revTPSS predicts that CaCl6CsSb [#149] has an onset of strong absorption (10 per μm) of 3.722 eV, a reflectance at 589 nm of 9.607 %, a refractive index at 589 nm of 1.898, an extinction coefficient at 589 nm of 0.000, a refractive index at 193 nm of 0.408 and an extinction coefficient at 193 nm of 0.739.

r2SCAN predicts that SrPbMgH6 (strontium lead magnesium hydride) [#156] has an onset of strong absorption (10 per μm) of 3.220 eV, a reflectance at 589 nm of 22.46 %, a refractive index at 589 nm of 2.802, an extinction coefficient at 589 nm of 0.000, a refractive index at 193 nm of 1.455 and an extinction coefficient at 193 nm of 1.536.

HSE06 gives CaNiF6 (calcium nickel fluoride) [#148] an onset of strong absorption (10 per μm) of 4.567 eV, an extinction coefficient at 589 nm of 0.000, a refractive index at 193 nm of 2.033 and an extinction coefficient at 193 nm of 0.002.

HSE06 predicts that cubic antiperovskite Ca3GeO [#221] (at 3 GPa) has an onset of strong absorption (10 per μm) of 1.446 eV, a reflectance at 589 nm of 31.82 %, a refractive index at 589 nm of 3.223, an extinction coefficient at 589 nm of 1.037, a refractive index at 193 nm of 0.951 and an extinction coefficient at 193 nm of 1.593.

HSE06 predicts that Li2HgTe2 (lithium mercury telluride) [#139] has an onset of strong absorption (10 per μm) of 3.010 eV, a reflectance at 589 nm of 21.24 %, a refractive index at 589 nm of 2.701, an extinction coefficient at 589 nm of 0.146, a refractive index at 193 nm of 1.798 and an extinction coefficient at 193 nm of 2.000.

evGW0@r2SCAN gives 8H-SiC [P63mc] (+1.8% shear strain between [11-20] and [1-100]) an onset of strong absorption (10 per μm) of 5.621 eV, a reflectance at 589 nm of 19.07 %, a refractive index at 589 nm of 2.550, an extinction coefficient at 589 nm of 0.000, a refractive index at 193 nm of 3.724 and an extinction coefficient at 193 nm of 0.579. In the lab, unstrained SiC (α, P63mc) shows a refractive index of 2.68.

GW (G0W0 from HSE06) predicts that rhombohedral Ba2BiO6Sb (+1% biaxial strain in the (0001) plane, other dimensions held) has an onset of strong absorption (10 per μm) of 4.451 eV, a reflectance at 589 nm of 13.19 %, a refractive index at 589 nm of 2.140, an extinction coefficient at 589 nm of 0.000, a refractive index at 193 nm of 2.268 and an extinction coefficient at 193 nm of 1.036.

r2SCAN-L gives BeZn4Te5 [Cm] an onset of strong absorption (10 per μm) of 2.832 eV, a reflectance at 589 nm of 28.59 %, a refractive index at 589 nm of 3.298, an extinction coefficient at 589 nm of 0.021, a refractive index at 193 nm of 1.426 and an extinction coefficient at 193 nm of 2.503.

HSE06 predicts that potassium cyanide (KCN) [#9] (at 1.5 GPa) has an onset of strong absorption (10 per μm) of 7.577 eV, a reflectance at 589 nm of 4.444 %, a refractive index at 589 nm of 1.534, an extinction coefficient at 589 nm of 0.000, a refractive index at 193 nm of 1.736 and an extinction coefficient at 193 nm of 0.000. Experiment gives KCN (Fm-3m) at ambient pressure a refractive index of 1.41 (single crystal, at 589 nm, 298 K).

B3PW91 predicts that lithium barium orthosilicate (Li2BaSiO4) [#121] (+2% biaxial strain in the (100) plane) has an onset of strong absorption (10 per μm) of 7.808 eV, a reflectance at 589 nm of 6.515 %, a refractive index at 589 nm of 1.685, an extinction coefficient at 589 nm of 0.000, a refractive index at 193 nm of 1.902 and an extinction coefficient at 193 nm of 0.000.

LDA gives matlockite-type bismuth oxybromide an onset of strong absorption (10 per μm) of 3.255 eV, a reflectance at 589 nm of 23.91 %, a refractive index at 589 nm of 2.914, an extinction coefficient at 589 nm of 0.000, a refractive index at 193 nm of 1.408 and an extinction coefficient at 193 nm of 2.105. In experiments on BiOBr (layered BiOBr, P4/nmm), the refractive index is 2.2 (nanostructure, at 1550 nm, in the basal plane, spectral ellipsometry).

RS-DDH gives Ca3In2O6 (calcium indium oxide) [#139] an onset of strong absorption (10 per μm) of 4.630 eV, a reflectance at 589 nm of 9.009 %, a refractive index at 589 nm of 1.858, an extinction coefficient at 589 nm of 0.000, a refractive index at 193 nm of 2.166 and an extinction coefficient at 193 nm of 0.271.

HSE06 gives Cd5MgSSe5 [P3m1] an onset of strong absorption (10 per μm) of 3.305 eV, a reflectance at 589 nm of 19.72 %, a refractive index at 589 nm of 2.570, an extinction coefficient at 589 nm of 0.245, a refractive index at 193 nm of 2.211 and an extinction coefficient at 193 nm of 1.033.

HSE06 gives AgLaO8S2 [#164] an onset of strong absorption (10 per μm) of 7.524 eV, a reflectance at 589 nm of 5.428 %, a refractive index at 589 nm of 1.607, an extinction coefficient at 589 nm of 0.000, a refractive index at 193 nm of 1.824 and an extinction coefficient at 193 nm of 0.008.

HSE06 gives modified spinel magnesium orthosilicate (at 10 GPa) an onset of strong absorption (10 per μm) of 8.547 eV, a reflectance at 589 nm of 5.725 %, a refractive index at 589 nm of 1.629, an extinction coefficient at 589 nm of 0.000, a refractive index at 193 nm of 1.761 and an extinction coefficient at 193 nm of 0.000. In experiments on Mg2SiO4 (β, Imma) at ambient pressure, the refractive index is 1.702 (polycrystal, at 589 nm, mean index, very fine-grained pseudo-isotropic sample).

HSE03 gives ordered CdS0.8Se0.2 [#87] (-1% uniaxial strain along [001]) an onset of strong absorption (10 per μm) of 3.027 eV, a reflectance at 589 nm of 25.77 %, a refractive index at 589 nm of 3.062, an extinction coefficient at 589 nm of 0.006, a refractive index at 193 nm of 1.604 and an extinction coefficient at 193 nm of 1.992.

HSE06 predicts that MgO8Sb4 [#2] (on the lattice of MgBi4O8) has an onset of strong absorption (10 per μm) of 3.304 eV, a reflectance at 589 nm of 15.90 %, a refractive index at 589 nm of 2.326, an extinction coefficient at 589 nm of 0.000, a refractive index at 193 nm of 2.129 and an extinction coefficient at 193 nm of 1.255.

r2SCAN predicts that oxygen-site sulfur (S_O) (site 1 of 2) in Ge2O8TaY [#119] (3.12% S) has an onset of strong absorption (10 per μm) of 4.401 eV, a reflectance at 589 nm of 13.27 %, a refractive index at 589 nm of 2.146, an extinction coefficient at 589 nm of 0.000, a refractive index at 193 nm of 2.268 and an extinction coefficient at 193 nm of 0.905.